Crystal  Symmetry  Case  Theory  Remark  Result  experimental value
intermetallic PrRhIn  P-62m, #189  -  r2SCAN  -  mean Bader effective charge QB of Pr 1.43 e; mean Bader effective charge QB of Rh -1.37 e; mean Bader effective charge QB of In -0.07 e  -
intermetallic SrLaAgSn  F-43m, #216  -  r2SCAN  metallic, and in good metals electrons carry most of the heat  PBEsol Wiedemann-Franz electronic thermal conductivity κel at 300 K 22 W/(m K); bulk/shear modulus ratio 1.96; vl 3.53 km/s; vt 1.94 km/s; average elastic wave velocity vm 2.16 km/s; ΘD 207 K; κL,min 0.42 W/(m K)  -
intermetallic YMgRh4In2  P4/mmm, #123  -  r2SCAN  -  resistivity–mean free path product along the worst axis 25.4 ×10⁻¹⁶ Ω m²  -
barium cobalt phosphide BaCoP  P21/c, #14  -  r2SCAN  -  Ba-site Vzz -9.61 ×10²¹ V/m²; quadrupole asymmetry parameter for barium 0.17; Ba quadrupolar coupling constant CQ (absolute value) 54.9 MHz; highest nuclear quadrupole resonance frequency of barium 27.6 MHz; Co-site Vzz -5.88 ×10²¹ V/m²; quadrupole asymmetry parameter for cobalt 0.77  -
RbMoO5PCl  P4/nmm, #129  -  r2SCAN+U  -  Néel point 3.9 K; mean-field ordering temperature 9.4 K; Curie–Weiss temperature -3.2 K; spin-wave bandwidth 6.5 meV; maximum spin wave speed c_max 4.5 km/s  Néel temperature 7.8 K (by heat capacity, on a single crystal)
C12H12CdCl2N2  C2/c, #15  -  HSE06  -  calculated VBM–CBM gap 3.69 eV  -
CaVZnF6  P312  +1.2% biaxial strain in the (0001) plane  r2SCAN  -  lowest ω_opt(Γ) (< 0 if imaginary) 113.1 cm⁻¹  -
Ba2AlAsO6  Fm-3m  -  r2SCAN  -  density ρ 6.644 g/cc; mean nearest-neighbor separation 2.077 Å; a-axis lattice constant 7.788 Å; mean distance between the barium site and the 12 closest atoms 2.754 Å  -